Simulation summary

Calculations on Ba3BiAs4 (Immm) (+2.25% uniaxial strain along [001]) with HSE06 yield a V/N of 34.0 A^3/atom.

Calculations on the ErFe₂Ge₂(001) surface (I4/mmm) (outermost layer a half layer of Er, subsurface Ge) with r2SCAN yield a workfunction of 3.19 eV.

Calculations on Pb(111) on Ta-ended TaN(10−11) (tungsten carbide structure) with r2SCAN+rVV10 yield an interface separation energy of 2.23 J/m², an interfacial work of adhesion (bounded above by 2γ of the metal) of 0.93 J/m², a contact angle (CA) of 0 ° and an interlayer distance at the interface of 2.56 angstrom.

Calculations on K₂SiO₃ (P2₁/c) with MS2 yield a heat of formation of -2.37 eV per atom. Experiment gives K2SiO3 (phase not stated) a formation enthalpy of -365.9 kcal/mol (298 K).

Calculations on L12 FePd₃ with HSEsol yield a heat of formation of -0.31 eV per atom. As measured, it has a formation enthalpy of -63.99 kJ/mol, or -0.1658 eV/atom (high-temperature direct synthesis calorimetry).

With r2SCAN, we obtain for Cr₂RuN (R3m) a reflectance at a wavelength of 450 nm of 60 %, a reflectance at a wavelength of 550 nm of 62 %, a reflectance at a wavelength of 633 nm of 63 % and a reflectance at a wavelength of 650 nm of 63 %.

With r2SCAN, we obtain for CaAu₂Zn₃ (P6/mmm) a modulus of rigidity of 36.0 GPa, a Young's modulus of 95.5 GPa, a ν of 0.32, a D_calc of 9.52 g/cc, a modulus of hydrostatic compression of 88.5 GPa and an A^U of 0.16.

Calculations on BaPr₂PdO₅ (P4/mbm) with r2SCAN yield a valence-band separation E_v1 − E_v2 of 0.00 eV.

Calculations on a (010) film of MoCr (parent-cubic {110} orientation, with a thickness of about 11 Å) with LDA yield a density of electronic states g(E) within roughly 0.2 eV on either side of the Fermi level of 0.978 states/eV per atom.

Calculations on the orthorhombic DyRhO₃(111) surface with r2SCAN (remark: may be polar) yield an E_surf of 2.01 J/m².

Calculations on PdBi₃ (Im3̄) with r2SCAN+rVV10 yield a Fermi-level density of states g(E_F) in the presence of SOC of 0.57 per eV per atom.

With TM, we obtain for TiAu₃In₂ (P4/mmm) a magnetic moment of 0.15 μB per atom.

Calculations on MoSe₃SBr (P1̄) with r2SCAN with spin–orbit coupling yield an energy separation of the spin-split valence bands of 0.00 meV, a coefficient α of the SOC-induced valence-band spin splitting of 0.00 eV Å, a conduction-electron spin splitting of 0.00 meV and a conduction-band spin-splitting coefficient α of 0.00 eV Å.

Calculations on Nb₂MoO₆ (C2/m) with r2SCAN+U yield a heat of formation of -2.62 eV per atom.

Calculations on C4H4KN3O5 (P21/c) with r2SCAN+rVV10 yield a valence-band separation E_v1 − E_v2 of 0.00 eV.

With r2SCAN+rVV10, we obtain for Tl₄LaF₇ (C2/m) a V/N of 20.3 A^3/atom.